{"compound": "La2SnSe", "space_group": "R-3m", "method": "optB88-vdW", "volume [Å³/atom]": 32.6}
{"compound": "HgCdC2O6", "space_group": "R-3, rhombohedral", "method": "HSE", "volume [Å³/atom]": 12.0}
{"compound": "Tl2FeVF6", "space_group": "I4/mmm", "method": "r²SCAN+U", "volume [Å³/atom]": 14.7}
{"compound": "C28H16N4O2S2", "space_group": "P-1, triclinic", "method": "r²SCAN+rVV10", "volume [Å³/atom]": 10.5, "observed": "volume 11.31 Å³/atom (298 K, diffraction)"}